Calculated properties

When HfZrSe2Te2 in P-3m1 is calculated with rVV10, the volume is 28.5 Å³ per atom.

We ran r2SCAN+SOC on CsWBr6 in R-3m and found that its volume is 35.1 Å³ per atom.

We ran r²SCAN on NaLi2NbSi4O12 in P2/c and found that its volume is 10.9 Å³ per atom.

When Ca4Au5Ge2 in P2/m, No. 10 is calculated with r²SCAN, the volume is 22.6 Å³ per atom.

When Ag2Mg3Cl8 in C2/m, No. 12 is calculated with r²SCAN, the volume is 23.1 Å³ per atom.

We ran HSE06 on cubic CaSiO3 perovskite in Pm-3m (+3% biaxial strain in the (110) plane) and found that its volume is 9.5 Å³ per atom. Experiment gives unstrained CaSiO3 (P-1) a volume of 12.56 Å³/atom (diffraction).

We ran r²SCAN on La2CrSi2 in C2/m, No. 12 and found that its volume is 23.6 Å³ per atom.

When YRhIn5 in P4/mmm, No. 123 is calculated with r²SCAN, the volume is 22.8 Å³ per atom.

We ran MS1 on alpha-SnS in Pnma, No. 62 (remark: doubtful: the cell may not be fully relaxed) and found that its volume is 25.2 Å³ per atom. In the lab, it shows a volume of 24.31 Å³/atom (diffraction).

When NaMgSb in F-43m, No. 216 is calculated with r2SCAN+D3(BJ), the volume is 27.2 Å³ per atom. In the lab, NaMgSb (P4/nmm) shows a volume of 27.57 Å³/atom (diffraction).

We ran r²SCAN on GdMnNi4 in F-43m, No. 216 and found that its volume is 13.7 Å³ per atom.

When Hf6CoSe2 in P-62m, No. 189 is calculated with rVV10, the volume is 19.2 Å³ per atom.

We ran r²SCAN on Li2BaCaAs2 in P-3m1, No. 164 and found that its volume is 23.6 Å³ per atom.

When Al2PAs in P-4m2 (+1.2% uniaxial strain along [001]) is calculated with PBEsol, the volume is 21.7 Å³ per atom.

We ran r²SCAN on MoO3 in R3, No. 146 and found that its volume is 13.5 Å³ per atom. In the lab, MoO3 (Pnma) shows a volume of 12.69 Å³/atom (diffraction).

We ran r²SCAN on a configurationally random alloy of MgGe0.5Ti0.5O3 in R-3, No. 148 and found that its volume is 10.0 Å³ per atom.